Computed values

Compound & Space group & Case & Method & Remark & Result & experimental value \\
\hline
Y4Ga5Ge2 & P2/m & - & DFT (r2SCAN) & - & elastic stiffness C11 115 GPa; elastic stiffness C12 59.7 GPa; elastic stiffness C13 47.9 GPa; elastic stiffness C22 131 GPa; elastic stiffness C23 49.1 GPa; elastic stiffness C33 140 GPa & - \\
CrMnGaC & P-3m1 & - & DFT (r2SCAN) & - & modulus of the manganese nuclear quadrupole coupling e²Qq/h 12.7 MHz; highest-frequency Mn NQR line 3.72 MHz; EFG tensor eigenvalue Vzz for Ga -11.9 ×10²¹ V/m²; EFG asymmetry parameter η at the Ga site 0.01; modulus of the gallium nuclear quadrupole coupling e²Qq/h 49.2 MHz; highest-frequency Ga NQR line 24.6 MHz & - \\
ordered Sc0.625Al0.375N & P4mm & - & DD-RSH-CAM & - & calculated minimum direct band gap 1.603 eV & - \\
Fe2 Ga1 W1 & Fm-3m & - & DFT (r2SCAN) & - & enthalpy of formation 0.03 eV/atom & - \\
Ag2 Se2 Sn1 Te1 & Cmc21 & - & DFT (r2SCAN) & doubtful & κl,avg (300 K) 0.468 W m-1 K-1; κl,avg (300 K, no isotope scattering) 0.469 W m-1 K-1 & - \\
Ca1 F6 Pb1 Rb2 & Fm-3m & - & DFT (r2SCAN) & - & enthalpy of formation -3.18 eV/atom & - \\
Pd2 Pr1 Si1 & Pnma & - & DFT (r2SCAN) & - & mean atoms-in-molecules (AIM) charge on Pr 1.59 e; mean atoms-in-molecules (AIM) charge on Pd -0.78 e; mean atoms-in-molecules (AIM) charge on Si -0.02 e & - \\
Cu2O & Pn-3m & - & DFT (r2SCAN) & - & thermal-expansion term (dE_g/dT)_TE at 300 K 0.00 meV/K; zero-point lattice expansion (ZPLE) contribution to the band gap ZPR -15 meV; thermal expansion (TE) correction to the static-lattice bandgap at 300 K -13 meV & - \\
ilmenite-type ZnTiO3 & R-3 & - & the Bethe-Salpeter equation for an X-ray absorption spectrum (on r²SCAN's bands) & - & O K-edge XANES first-peak cross section (BSE) 1.48 Mb & - \\
Pt2 Te1 & P63/mmc & - & DFT (r2SCAN) & - & phonon energy at which the cumulative resistivity at 77 K reaches 50% of its total 9.5 meV & - \\
Se2 Sn1 & I-42d & at 300 K & r²SCAN+rVV10 & - & κph 1.4 W m-1 K-1; isotopically pure lattice thermal conductivity 1.4 W m-1 K-1; lattice thermal conductivity at a grain size of 100 nm 1.1 W m-1 K-1; phonon thermal diffusivity 1.0 mm²/s; CV 1.30 MJ/(m³ K); Cv-weighted anharmonic phonon linewidth as % of frequency 1.5 & Se2 Sn1 (P-3m1): thermal conductivity 0.9 W/(m K) (single crystal, along c, 300 K, laser flash) \\
Ba2 In4 Pd1 Rh1 & Amm2 & - & DFT (r2SCAN) & - & PDOS(EF) of barium 5d orbitals per eV per atom of Ba 0.37; PDOS(EF) of rhodium 4d orbitals per eV per atom of Rh 0.52; PDOS(EF) of palladium 4d orbitals per eV per atom of Pd 0.14; PDOS(EF) of indium 5s orbitals per eV per atom of In 0.059; PDOS(EF) of indium 5p orbitals per eV per atom of In 0.42 & - \\
brownmillerite Sr2Fe2O5 & Pbcm & - & DFT (r2SCAN) & - & Curie point temperature 665 K; magnetic transition temperature from mean-field theory (MFT) 1020 K; Curie–Weiss θ -1020 K; energy width of the spin-wave spectrum 128 meV & - \\
Ba2 In1 Rh2 & C2/c & - & DFT (r2SCAN) & - & plasma frequency ωp 2.61 eV; root-mean-square Fermi velocity 3.84 ×10⁵ m/s; ρ0λ product 29.4 ×10⁻¹⁶ Ω m²; plasma frequency along the direction where it is lowest 2.05 eV; plasma frequency along the direction where it is highest 3.18 eV; resistivity–mean free path product along the best axis 21.4 ×10⁻¹⁶ Ω m² & - \\
Ag2 Pd1 Sc1 & Pmmn & - & DFT (r2SCAN) & - & intensity reflection coefficient at 450 nm 47 %; intensity reflection coefficient at 550 nm 44 %; intensity reflection coefficient at 633 nm 45 %; intensity reflection coefficient at 650 nm 44 % & - \\
Ge2 Rh9 Sn3 Y3 & P-62m & - & DFT (r2SCAN) & - & modulus of elasticity in shear 73.8 GPa; E-modulus 192 GPa; Poisson's ratio 0.30; volumetric mass density 9.62 g cm⁻³; hydrostatic bulk modulus 163 GPa; Ranganathan–Ostoja-Starzewski anisotropy index 0.04 & - \\
L12 HfIr3 & - & +1.5% shear strain between [001] and [110] & HISS & without LO-TO splitting & highest phonon wavenumber at q = 0 (without LO–TO splitting) 190 cm^-1 & - \\
Pt1 Ti1 Zn1 & P4mm & - & DFT (PBEsol) & - & intrinsic resistivity at 300 K 33.0 uOhm cm & - \\
Y9In3O2 & P-3m1 & - & DFT (r2SCAN) & metallic, and in good metals electrons carry most of the heat & bulk/shear modulus ratio 1.69; longitudinal speed of sound 4.69 km/s; S-wave velocity VS 2.70 km/s; mean sound velocity vm 2.99 km/s; ΘD 309 K; amorphous limit of the lattice thermal conductivity 0.67 W m-1 K-1 & - \\
F6 In1 Ti1 Tl1 & Cm & - & r²SCAN+U & - & ΔE_hull 18 meV per atom; volumetric mass density 5.41 g cm⁻³; DFT+SOC formation energy -2.895 eV/atom & - \\
Ta2VCN2 & Ama2 & - & SevenNet-l3i5 (machine-learned potential) & - & minimum optical phonon frequency ω_min at the Γ point (imaginary modes negative) 80.20 cm^-1 & - \\
hcp In & - & - & BLYP & without LO-TO splitting & highest phonon wavenumber at q = 0 (without LO–TO splitting) 91 cm^-1 & - \\
Ag1 Ba2 Ge4 Pd3 & P-4m2 & - & DFT (r2SCAN) & - & intensity reflection coefficient at 450 nm 40 %; intensity reflection coefficient at 550 nm 63 %; intensity reflection coefficient at 633 nm 66 %; intensity reflection coefficient at 650 nm 66 % & - \\
As1 Au1 Te1 & C2/c & temperature: 300 & r²SCAN+rVV10 & - & lattice contribution to the c-axis thermal conductivity at 300 K from Boltzmann transport theory at the r2SCAN level 4.59 W m-1 K-1 & - \\
Al3 As1 In3 N3 P2 & P1 & on the lattice of Al3Ga3N3P2As & DFT (r2SCAN) & doubtful: the result may have an error that comes from the set-up or the analysis & average first-shell bond length around the In site 2.202 Å & - \\
Bi2 O4 Sr1 & R-3m & - & HSE06+D3(BJ) & - & calculated minimum direct band gap 3.655 eV & - \\
monoclinic ZrO2 & P21/c & Ge on Zr's site next to Mg on Zr's site & hybrid DFT (HSE06) & - & metastable (−/2−) charge transition level above the VBM 1.31 eV; metastable (−/2−) charge transition level below the CBM 3.90 eV; metastable (2−/3−) charge transition level above the VBM 4.12 eV; metastable (2−/3−) charge transition level below the CBM 1.09 eV; metastable (3−/4−) charge transition level above the VBM 3.90 eV; metastable (3−/4−) charge transition level below the CBM 1.31 eV & - \\
ordered Ta4.5Nb0.5Se0.5S1.5 & P4mm & - & r²SCAN+rVV10 & - & unscreened Drude plasma frequency ħω_p 3.23 eV; lowest bare plasma energy over all polarisations 1.99 eV; lowest plasmon energy 22.17 eV; plasmonic quality factor −ε1/ε2 at 633 nm 0.03; fraction of incident sunlight absorbed by an opaque specimen 43 %; visible light transmission (VLT) through a 10 nm film 25 % & - \\
Ba2 In1 & P-62m & - & hybrid DFT (HSE06) & - & enthalpy of formation -0.33 eV/atom & - \\
Cr2 Cu1 O14 P4 & P21/c & - & r²SCAN+U & - & average Bader volume of Cu 12.7 Å³; average Bader volume of Cr 7.6 Å³; average Bader volume of P 2.8 Å³; average Bader volume of O 15.3 Å³ & - \\
Ba1 F8 Tl2 W1 & P-1 & - & r²SCAN+U & - & ΔE_hull 50 meV per atom; volumetric mass density 6.45 g cm⁻³ & - \\
CdS/In0.25Al0.75As on InP(110) & - & - & HSE06+SOC & - & valence-band edge of the first layer above that of the second layer -1.222 eV; calculated bandgap of the first layer 2.087 eV; calculated bandgap of the second layer 1.713 eV & - \\